Calculated properties

Compound	Space group	System	Method	Atomic volume [Å³/atom]	experiment
intermetallic YNbGa	P4/nmm	-	r2SCAN	21.9	-
intermetallic Nb2Ru3Pt3	Pmmm	-	r2SCAN	14.9	-
intermetallic ScPd6Cu	Fm-3m	-	r2SCAN	15.0	-
intermetallic GdAg2Zn3	P6/mmm	-	r2SCAN	18.1	-
intermetallic NbCrCo	Imma	at a pressure of 3 GPa	r2SCAN	12.9	-
Ti3WZn2	P4/mmm	-	PET-MAD-S 1.6 (machine-learned potential)	15.6	-
ZnCu2SiTe2Se2	P1	-	r2SCAN	23.8	-
KSrI2Br	Cmcm	-	r²SCAN+rVV10	39.7	-
Cu2SiS3	Cmc2_1	-	r2SCAN	17.4	-
CaIrPtSi2 (calcium iridium platinum silicide)	I-4m2	-	optB86b-vdW	16.8	-
MgRb2Po2	Ibam	-	r²SCAN+rVV10	42.8	-
ZrAgNO	P4/mmm	-	PBEsol	12.0	-
FeB-type manganese monoboride	Pnma	-	MACE-MPA-0 (a learned potential that was trained on PBE), at its own relaxed structure and not DFT's	8.0	volume 8.58 Å³/atom (diffraction)
K2Mn2C12O12·2H2O	P2_1/c	-	r2SCAN	11.2	-
MgSnSe2 (magnesium tin selenide)	R-3m	at a pressure of 2 GPa	PBEsol	22.8	-
intermetallic Li4IrCu	I422	-	LDA	14.5	-